First-principles data

trigonal ZnCoSnF6 (P312)
functional: r2SCAN+U shifted to the HSE06 gap
static index of refraction (electronic only): 1.66
high-frequency relative permittivity: 2.76
real part of the complex refractive index at 589 nm: 1.69
optical anisotropy Δn in the long-wavelength limit: 0.004
birefringence Δn at 589 nm: 0.004
Abbe's number: 31

tetragonal Pd12Al3Sb (P4/mmm)
functional: DFT-r2SCAN
color coordinate L*: 83
CIE a*: 1
b* value: -2
CIELAB chroma C*: 2

2H-AgFeO2 (P63/mmc)
functional: r2SCAN+U
remark: without LO-TO splitting
highest Γ-point phonon frequency: 665 cm⁻¹
lab value: AgFeO2 (3R delafossite, R-3m): highest zone-centre phonon = 645 cm⁻¹ (single crystal, 300 K, Raman spectroscopy)

perovskite YGaO3, O 1s, reference: IrO2, in space group 136
functional: DFT-r2SCAN
binding energy below the valence band edge: 527.77 eV
chemical shift of the core level: -2.23 eV
core-level binding energy shift due to initial-state effects: -3.92 eV
final-state contribution to the core-level shift: 1.69 eV

tetragonal AgLi8 (I4/mmm)
functional: DFT-r2SCAN
remark: doubtful
avg. NN distance rNN: 2.813 Å
a: 8.788 Å
unit cell dimension c: 4.251 Å
⟨d⟩ from the Ag site to its 12 NNs: 2.876 Å

cubic ZrNi2Zn (Fm-3m)
functional: DFT-r2SCAN
unscreened Drude plasma energy: 4.88 eV
energy of the lowest plasmon mode: 14.97 eV
solar absorptance of an opaque sample: 42 %
visible transmittance T_vis at a film thickness of 10 nm: 27 %
mean imaginary dielectric constant ε₂ due to interband transitions at wavelengths of 800 to 2500 nm: 32

tetragonal TiMoGa6 (P4/mmm)
functional: DFT-r2SCAN
N_3d(EF) of Ti in states/(eV·Ti atom): 1.08
N_4d(EF) of Mo in states/(eV·Mo atom): 1.12
N_4s(EF) of Ga in states/(eV·Ga atom): 0.021
N_4p(EF) of Ga in states/(eV·Ga atom): 0.11

monoclinic NpSe2Br2 (C2/m)
functional: r2SCAN+rVV10
Np spin moment magnitude (with SOC): 3.00 μ_B

triclinic NaPr3Ge4O13 (P-1)
functional: DFT-r2SCAN
volume per atom: 13.5 A^3/atom

Y2Fe3Ir (P63/mmc)
functional: DFT-r2SCAN
Fe–Fe nearest-neighbor distance: 2.59 Å
minimum Fe–Ir interatomic distance: 2.66 Å
minimum Y–Ir interatomic distance: 3.05 Å

orthorhombic CaMgSi (calcium magnesium silicide) (Pnma), Si monovacancy, in the growth that favours it most
functional: r2SCAN with HSE06 band edges
remark: further charges may be stable
formation energy ΔEf with the Fermi level at the center of the bandgap: 1.40 eV

orthorhombic Ag3TaS4 (Pmn21)
functional: DFT-r2SCAN
calculated minimum vertical gap between the valence and conduction bands: 2.00 eV
calculated band gap including spin-orbit coupling: 1.75 eV

tetragonal SrPd2GeSi (I4mm)
functional: DFT-r2SCAN
unscreened Drude plasma energy: 5.36 eV
minimum principal-axis bare plasma energy ħω_p,min: 5.24 eV
energy of the lowest plasmon mode: 14.10 eV
plasmonic figure of merit −ε′/ε″ at 633 nm: 0.66
solar absorptance of an opaque sample: 38 %
visible transmittance T_vis at a film thickness of 10 nm: 51 %

orthorhombic Sc2B3C (Cmcm)
functional: DFT-r2SCAN
formation enthalpy: -0.74 eV/atom

monoclinic ZnCr2O7 (zinc dichromate) (P21)
functional: DFT-r2SCAN
11 component of the elastic stiffness tensor in Voigt notation: 65.9 GPa
12 component of the elastic stiffness tensor in Voigt notation: 1.1 GPa
13 component of the elastic stiffness tensor in Voigt notation: 20.0 GPa
22 component of the elastic stiffness tensor in Voigt notation: 13.5 GPa
23 component of the elastic stiffness tensor in Voigt notation: 5.9 GPa
33 component of the elastic stiffness tensor in Voigt notation: 35.2 GPa

orthorhombic Ta2BC (Cmcm)
functional: DFT-r2SCAN
N_5d(EF) of Ta in states/(eV·Ta atom): 0.52
N_2p(EF) of B in states/(eV·B atom): 0.065
N_2p(EF) of C in states/(eV·C atom): 0.13

cubic LiSr2(CN2)I3 (Fd-3m)
functional: DFT-r2SCAN
(Vxx − Vyy)/Vzz at the I site: 0.70
absolute value of eQV_zz/h at the iodine nucleus: 59.0 MHz
highest I NQR frequency: 16.4 MHz

monoclinic InTe5(001) surface (Cm), a half layer of Te termination above Te and In
functional: r2SCAN+rVV10
vacuum work function: 4.71 eV

CdZnO2 (Pna21), at 300 K
functional: DFT-r2SCAN
lattice thermal conductivity κL: 8.6 W/(m K)
isotopically pure lattice thermal conductivity: 9.0 W/(m K)
lattice thermal conductivity at a grain size of 100 nm: 5.3 W/(m K)
lattice thermal diffusivity: 3.5 mm²/s
volumetric heat capacity at constant volume: 2.48 MJ/(m³ K)
heat-capacity-weighted mean anharmonic linewidth relative to frequency (%): 1.2

orthorhombic Ba2Au3Zn (Fmmm)
functional: DFT-r2SCAN
plasma energy ħω_p: 4.05 eV
rms electron group velocity at EF: 4.92 ×10⁵ m/s
resistivity–mean free path product (ρλ): 17.2 ×10⁻¹⁶ Ω m²
minimum plasma frequency: 2.94 eV
ħω_p (max): 4.59 eV
resistivity × MFP along the best axis: 14.3 ×10⁻¹⁶ Ω m²

CdO (R3m), holes
functional: r2SCAN+SOC
remark: The undoped crystal's own electrons and holes change the coefficient by 10 μV/K or more up to 10¹⁹ per cm³ at 300 K, up to 10²⁰ at 600 K and up to 10²⁰ at 900 K, and the second set's often at heavier doping and lower temperature too. Those values, of which some even have their sign reversed, hang on the gap, and on giving electrons and holes the same relaxation time. r2SCAN usually makes a gap too narrow. HSE06 gives these bands a gap of 1.05 eV
maximum power factor divided by relaxation time at 600 K: 31 ×10¹⁰ W/(m K² s)
maximum power factor divided by relaxation time at 900 K: 49 ×10¹⁰ W/(m K² s)

Ge4Te3S (P2/c), holes
functional: r2SCAN+SOC
remark: The undoped crystal's own electrons and holes change the coefficient by 10 μV/K or more up to 10¹⁸ per cm³ at 600 K and up to 10¹⁹ at 900 K, and the second set's often at heavier doping and lower temperature too. Those values hang on the gap, and on giving electrons and holes the same relaxation time. r2SCAN usually makes a gap too narrow. HSE06 gives these bands a gap of 0.65 eV
S at carrier concentration 1e+18 cm⁻³ and T = 300 K: 313 μV K⁻¹
S at carrier concentration 1e+19 cm⁻³ and T = 300 K: 160 μV K⁻¹
S at carrier concentration 1e+20 cm⁻³ and T = 300 K: 106 μV K⁻¹
S at carrier concentration 1e+21 cm⁻³ and T = 300 K: 39 μV K⁻¹

tetragonal CaRuAsF (P4/nmm)
functional: DFT-r2SCAN
compression modulus: 90 GPa

orthorhombic La2Rh3 (Fdd2)
functional: DFT-r2SCAN
mean La Bader volume: 21.4 Å³
mean Rh Bader volume: 21.3 Å³

hexagonal GeTaS2 (P63/mmc)
functional: DFT-r2SCAN
unscreened Drude plasma energy: 4.22 eV
minimum principal-axis bare plasma energy ħω_p,min: 2.59 eV
solar absorptance of an opaque sample: 52 %
visible transmittance T_vis at a film thickness of 10 nm: 36 %
spectral width of the indefinite-permittivity range: 0.13 eV
mean imaginary dielectric constant ε₂ due to interband transitions at wavelengths of 800 to 2500 nm: 13

Na2UO3 (C2/m)
functional: DFT-HSE06
calculated band gap: 2.55 eV

CaY2Te4 (P2/m)
functional: r2SCAN+rVV10
mass density: 5.06 g/cc
energy relative to competing phases: 13 meV atom⁻¹
energy of cohesion: 4.73 eV/atom

orthorhombic SrDy2O4 (Pnma)
functional: DFT-r2SCAN
density of states effective mass for electrons: 0.81 m0
effective density of states in the conduction band at 300 K: 1.8e+19 cm^-3
splitting between the lowest and second-lowest conduction bands: 0.37 eV
effective hole mass: 3.0 m0
mdh*: 2.8 m0
effective DOS Nv (T = 300 K): 1.2e+20 cm^-3

tetragonal MnGa2Se4 (manganese gallium selenide) (I-4), (100) surface plane, a half layer of Se termination above MnGa2, from the bulk band edges
functional: DFT-HSE06
E_vac − E_VBM: 7.03 eV

monoclinic SrMgP3O2N5 (P21/c), Sr-site La, in the growth that favours it most
functional: r2SCAN with HSE06 band edges
remark: further charges may be stable
formation energy ΔEf with the Fermi level at the center of the bandgap: 0.35 eV

orthorhombic La3ZnO(110) surface (Imma), a half layer of O termination above La
functional: r2SCAN+rVV10
Δz of surface O (positive away from the slab center): -0.56 Å

Al2Si2TeSe (P2/m)
functional: DFT (LDA)
remark: doubtful: it includes the strain energy of another functional's geometry
formation enthalpy: -0.34 eV/atom